| Crystal | Space group | System | measured | Functional | Remark | Result |
|---|---|---|---|---|---|---|
| 15R-ZnS | - | external pressure of 6 GPa | ZnS (phase not stated) at ambient pressure: band gap = 3.6 eV (bulk) | DFT-PBEsol | - | theoretical energy gap 2.4 eV |
| Hg2O | P3121 | - | - | r²SCAN+rVV10 | - | net magnetic moment μ 0.0 μ_B/atom |
| CaP2O6 | C2/m | - | - | DFT-r2SCAN | - | high-frequency dielectric constant 2.29; lowest optical phonon frequency at Γ -94 1/cm; highest Γ-point phonon frequency including LO–TO splitting 1390 1/cm |
| LiLuW2O8 | P2/c | - | - | DFT-HSE06 | - | theoretical energy gap 5.2 eV |
| CoPtIrAl3 | P4mm | - | - | DFT-r2SCAN | - | average DOS within approximately ±0.2 eV of the Fermi level 0.315 states/eV per atom |
| FeVO4 | I-4 | - | - | r²SCAN+U | - | net magnetic moment μ 0.0 μ_B/atom |
| PbBiO2I | Cmcm | - | - | r²SCAN, at 300 K with vibrations | - | r2SCAN volume at 300 K including vibrational effects 23.31 Å^3/atom |
| Y2GeCl2 | R-3m | - | - | r²SCAN+rVV10 | - | crystal density 4.06 g/cm^3; cohesive energy Ec 5.03 eV per atom |
| Tl2Se | I422 | - | Tl2Se (phase not stated): density = 9.05 g/cm³ (298 K), cohesive energy = 2.37 eV per atom (heats of formation) | r²SCAN+rVV10 | - | crystal density 8.92 g/cm^3; energy above the convex hull of competing phases 13 meV atom⁻¹; cohesive energy Ec 2.88 eV per atom; DOS at the Fermi level 0.02 per eV per atom |
| HfNbCN | R3m | (11-20)-oriented surface, 4.7-Å-thick slab | - | MACE-MPA-0 (machine-learned potential) | - | surface energy per unit area 2.7 J m-2 |
| Mn2SnBr6 | Pnnm | - | - | r²SCAN+U+rVV10 | - | largest altermagnetic band splitting 0.22 eV; average altermagnetic spin splitting 0.039 eV; altermagnetic (AM) stabilisation energy ΔE = min(E_non-AM) − min(EAM) 0.8 meV per magnetic atom |
| ZrGa2Al | Fm-3m | - | - | DFT-r2SCAN | - | theoretical energy gap 0.0 eV |
| Pd3Te4 | Pm-3m | - | - | DFT-PBEsol | - | average volume per atom 23 Å^3/atom |
| ordered Ba0.5Sr0.5S | R-3m | - | - | r²SCAN, averaged at 300 K | - | avg. mh* 0.99 m0 |
| zircon-type LuVO4 | - | - | - | PET-OMAD-S (machine-learned potential) | - | c44 29.74 GPa; highest zone-center phonon frequency of the computed cell 853.7 1/cm; Poisson's ratio (Voigt–Reuss–Hill average) 0.309; longitudinal sound speed in the polycrystalline material 5.324 km s⁻¹; S-wave velocity of the polycrystalline material 2.797 km s⁻¹; elastic Debye temperature θD 397.3 K |
| cubic SnP | - | - | - | DFT-PBEsol | - | average volume per atom 21 Å^3/atom |
| RaPtF6 | R-3 | - | - | r²SCAN+rVV10 | - | theoretical energy gap 3.3 eV |
| Ba2H2Te | P-3m1 | - | - | G0W0 with spin-orbit coupling | - | theoretical energy gap 3.1 eV |
| rock-salt NaBr | Fm-3m | uniaxial [001] strain of +2% | unstrained NaBr (rock-salt, Fm-3m): band gap = 7.5 eV (approximate) | GW (G₀W₀@LDA) | - | theoretical minimum direct band gap 6.497 eV |
| SrCu3Zn2 | P6/mmm | (10-10)-oriented surface | - | RPBE | relaxed again to a volume 8% larger than its try's | RPBE ΔE_ads(*N) 0.15 eV |
| SrUO4 | Cmmm | temperature: 300 | - | DFT-r2SCAN | - | Λ at κ_cum/κL = 0.5 (r2SCAN phonon BTE, 300 K) 15.9 nm |
| Cs2TlInF6 | Fm-3m | - | - | r²SCAN+rVV10 | - | net magnetic moment μ 0.0 μ_B/atom |
| FeSi-type ReSi | - | - | volume = 13.61 Å³/atom (diffraction) | DFT-r2SCAN | - | average volume per atom 14 Å^3/atom |
| beta-cristobalite SiO2 | I-42d | - | - | PET-OMat-S (machine-learned potential) | - | energy relative to the rutile phase -195.2 meV atom⁻¹ |